Experimental results

As measured, BN (P63/mmc, 4 atoms per cell) is found to have a conventional cell volume of 36.16 Å³.